When unstrained Bi2Te3 (R-3m) is measured, the volume is 33.87 Å³/atom (diffraction). Within rev-vdW-DF2, rhombohedral bismuth telluride (-1.5% uniaxial deformation along [11-20]) is found to have a volume of 35.9 A^3/atom. Substitutional gallium complexed with the manganese interstitial in silicon-I was studied in HSE06 (remark: shallow levels aren't counted), where its maximum stable charge equals 1 e and its q_min (most negative stable charge) equals 0 e. Within r2SCAN, orthorhombic Pd2Au2In3 in Cmmm, #65 is found to have a real permittivity ε′ at 633 nm of -13 and an imaginary part of the relative permittivity at 633 nm of 12. tetragonal SnGeSeTe in P4mm, #99 (at a pressure of 4.5 GPa) was studied in PBEsol, where its volume change equals -8.151 %. monoclinic PtBi3 in P21/m, #11 was studied in r2SCAN+rVV10, where its ω_p equals 5.03 eV, its Fermi velocity v_F (rms) equals 8.18 ×10⁵ m/s, its resistivity–mean free path product (ρλ) equals 16.7 ×10⁻¹⁶ Ω m², its ω_p,min equals 3.30 eV, its maximum plasma frequency equals 6.53 eV and its resistivity–mean free path product along the best axis equals 10.0 ×10⁻¹⁶ Ω m². Co(0001) on an ε-TaN-type TaN(10−11) substrate was studied in r2SCAN+rVV10 (remark: this method failed its lab check), where its work of separation equals 3.55 J/m^2, its work of adhesion W_ad (at most 2γ_metal) equals 3.55 J/m^2 and its wetting angle equals 67 deg. Within PET-OMAD-S (machine-learned potential), tetragonal Al4SnSb2Te in I-42m, #121 is found to have a C44 of 33.34 GPa, a max. Γ phonon freq. (computed cell) of 338.4 cm⁻¹, a Poisson's ratio (Hill) of 0.264, a polycrystalline longitudinal elastic wave velocity v_l of 4.388 km s⁻¹, an isotropic aggregate V_S of 2.484 km s⁻¹ and a Debye temperature derived from elastic moduli of 266.1 K. Within r2SCAN, orthorhombic Sr3Ni4Ge4 in Immm, #71 is found to have an interband ε_2 at 0.5 eV of 66, an interband ε_2 at 0.75 eV of 34, an interband ε_2 at 1 eV of 32, an interband ε_2 at 1.25 eV of 21, an interband ε_2 at 1.5 eV of 15 and an interband ε_2 at 2 eV of 9.6.